DFT results

Task: estimate the r2SCAN+rVV10 result for Ag2CdSe2SnTe2 (#42).
Answer: net spin moment 0.00 μB per atom

Q: What does r²SCAN give for Si31C33 (P-43m)?
A: The net spin moment is 0.00 μB per atom.

Q: What does rVV10 give for ReSSe3Sn (#6)?
A: The net spin moment is 0.17 μB per atom.

Task: estimate the r²SCAN result for AlNb2Ti6 (#12).
Answer: net spin moment 0.00 μB per atom

Q: What does N12 give for CoFeSi (#62) (-1.2% biaxial strain in the (010) plane)?
A: The net spin moment is 0.14 μB per atom.

Task: estimate the r²SCAN result for Al2Ni3Pt3 (#47).
Answer: net spin moment 0.22 μB per atom

Q: What does r2SCAN+U give for zinc manganite (#88)?
A: The net spin moment is 0.00 μB per atom.

Task: estimate the r²SCAN result for GaO5RhSi (#58).
Answer: net spin moment 0.00 μB per atom

Task: estimate the GGA-PBEsol result for H6Rb3Ru (#225) (at 3 GPa).
Answer: net spin moment 0.10 μB per atom

Task: estimate the revTPSS result for Ge2IrRh (#31).
Answer: net spin moment 0.00 μB per atom

Q: What does r2SCAN+rVV10 give for NiAs-type titanium arsenide?
A: The net spin moment is 0.00 μB per atom.

Task: estimate the r²SCAN result for Na3VO4·3H2O (#146).
Answer: net spin moment 0.00 μB per atom

Q: What does PBE0 give for Fe2LuO4 (#166) (remark: in its own antiferromagnetic order)?
A: The net spin moment is 0.00 μB per atom.
Measurements on it find a net moment of 0.414 μB/atom (a saturated moment, from the magnetisation).

Task: estimate the r²SCAN result for CoScSn (#129).
Answer: net spin moment 0.00 μB per atom

Task: estimate the r2SCAN+rVV10 result for Ga3Se4 (#13).
Answer: net spin moment 0.00 μB per atom

Q: What does r²SCAN give for BSc2 (#194) (remark: the magnetic order is undecided)?
A: The net spin moment is 0.16 μB per atom.

Task: estimate the r2SCAN+rVV10 result for CsS2Sb (#15).
Answer: net spin moment 0.00 μB per atom

Q: What does r2SCAN+rVV10 give for titanium monoxide (#189)?
A: The net spin moment is 0.00 μB per atom.

Q: What does r2SCAN+U give for Li4Nb3O16Sb2V3 (#8)?
A: The net spin moment is 0.07 μB per atom.

Q: What does r²SCAN give for CsNb4O10 (#12)?
A: The net spin moment is 0.00 μB per atom.

Task: estimate the r²SCAN result for CoFeMoNi (#119).
Answer: net spin moment 0.74 μB per atom

Q: What does r2SCAN+rVV10 give for Al6B7N7Se6Si6 (#143)?
A: The net spin moment is 0.00 μB per atom.

Task: estimate the DFT-LDA result for CoScZnZr (#99) (+1.5% shear strain between [001] and [100]).
Answer: net spin moment 0.00 μB per atom

Q: What does PBEsol+SOC give for a sheet of CrSCl (Pmmn) (1 layer)?
A: The net spin moment is 1.00 μB per atom.

Q: What does r²SCAN give for AlCuNi6 (#12)?
A: The net spin moment is 0.37 μB per atom.

Q: What does r²SCAN give for BaCe2O6Sr3 (#5)?
A: The net spin moment is 0.18 μB per atom.

Q: What does HSE give for La5O12V2 (#12) (spins alternating (110) planes)?
A: The net spin moment is 0.05 μB per atom.

Task: estimate the r2SCAN+U result for FeO5PZn (#9).
Answer: net spin moment 0.00 μB per atom

Q: What does PBE+D3 give for Ba3Gd2P4S16 (#60) (remark: in its own antiferromagnetic order)?
A: The net spin moment is 0.00 μB per atom.

Q: What does r2SCAN+rVV10 give for AgBa2NZn (#11)?
A: The net spin moment is 0.08 μB per atom.

Task: estimate the r²SCAN result for Sr2PtAlO6 (R-3m).
Answer: net spin moment 0.10 μB per atom

Q: What does r²SCAN give for Cs2O12Pa3U (#166)?
A: The net spin moment is 0.05 μB per atom.